Calculated properties

K substituting for Cs in CsRbAs3 in Fmmm (1 in 6) was studied in DD-RSH-CAM, where its calculated widest gap near the Fermi level equals 1.330 eV and its calculated gap between filled and empty levels equals 1.330 eV. Within HSE, Ag2BiO3 in Pnn2 (remark: doubtful) is found to have a calculated widest gap near the Fermi level of 1.603 eV. In experiments on it, the band gap is 1.25 eV (orthorhombic Pnn2, ceramic, spectroscopic ellipsometry). Within HSE12s, Pd on the Pt site (PdPt) (6-fold site) in PtI3 in C2/c (1 in 8) is found to have a calculated widest gap near the Fermi level of 0.809 eV and a calculated gap between filled and empty levels of 0.809 eV. Within r²SCAN+D3(BJ), Na substituting for K in KHO in P21/c (1 in 24) is found to have a calculated widest gap near the Fermi level of 4.644 eV and a calculated gap between filled and empty levels of 4.644 eV. Within HSE, a neutral N vacancy defect (VN) (2-fold site) in Cs2N3Br in P4/mbm (24-atom cell) is found to have a calculated widest gap near the Fermi level of 3.760 eV, a calculated gap between filled and empty levels of 1.372 eV, a net spin moment of the cell of 1 μB and a largest spin moment on one atom of 0.184 μB. Within r²SCAN+D3(BJ), Ga4Al4Se7S in P3m1 is found to have a calculated widest gap near the Fermi level of 1.408 eV and a calculated gap between filled and empty levels of 1.408 eV. Within r²SCANh, B substituting for Al in chalcopyrite CuAlS2 in I-42d (12.5% B) is found to have a calculated widest gap near the Fermi level of 3.022 eV and a calculated gap between filled and empty levels of 3.022 eV. Experimentally, undoped CuAlS2 (I-42d) has a band gap of 3.5 eV (optical absorption and thermoreflectance). Within GW (G₀W₀@r²SCAN), a neutral S vacancy defect (VS) (next to 1 Cd and 3 Zn) in Cd3Zn5S2Te6 in Cm (32-atom cell) is found to have a calculated widest gap near the Fermi level of 1.587 eV and a calculated gap between filled and empty levels of 1.587 eV. In substituting for Si in Ag2FeSiS4 in Pc (1 in 4) was studied in PBE0 (remark: doubtful), where its calculated widest gap near the Fermi level equals 2.204 eV. S substituting for P in Sr2PAt in R-3m (1 in 7) was studied in HSE, where its calculated widest gap near the Fermi level equals 2.338 eV and its calculated gap between filled and empty levels equals 0.000 eV. Within DD-r²SCANH, a neutral P interstitial in CaTiP2O8 in C2/m (36-atom cell) (remark: doubtful) is found to have a calculated widest gap near the Fermi level of 2.886 eV. Within HISS, Sn on the Bi site (SnBi) in Mg2YBiO6 in R3 (1 in 4) is found to have a calculated widest gap near the Fermi level of 3.198 eV, a calculated gap between filled and empty levels of 0.556 eV, a net spin moment of the cell of 1 μB and a largest spin moment on one atom of 0.292 μB. A neutral P vacancy defect (VP) (next to 2 Os and 2 P) in alpha-OsP4 (30-atom cell) was studied in DD-r²SCANH (remark: doubtful: the moment doesn't fit the electron count, so bands are partly filled on this k-mesh), where its calculated widest gap near the Fermi level equals 0.210 eV, its calculated gap between filled and empty levels equals 0.000 eV, its net spin moment of the cell equals 0.500 μB and its largest spin moment on one atom equals 0.125 μB. Experimentally, undoped OsP4 (r, CdP4 type, P21/c) has a band gap of 0.4 eV (powder, 300 to 500 K, thermal gap, twice the resistivity activation energy, resistivity vs temperature). Ge on the Si site (GeSi) (site 1 of 2) in SiS2 in C2 (1 in 16) was studied in DD-r²SCANH, where its calculated widest gap near the Fermi level equals 4.009 eV and its calculated gap between filled and empty levels equals 4.009 eV. Co on the Sn site (CoSn) in kesterite Cu2ZnSnSe4 in I-4 (1 in 5) was studied in HSE (remark: doubtful: the moment doesn't fit the electron count, so bands are partly filled on this k-mesh), where its calculated widest gap near the Fermi level equals 0.654 eV, its calculated gap between filled and empty levels equals 0.000 eV, its net spin moment of the cell equals 1.75 μB and its largest spin moment on one atom equals 2.466 μB. When undoped Cu2ZnSnSe4 (I-4) is measured, the band gap is 1.0 eV (direct).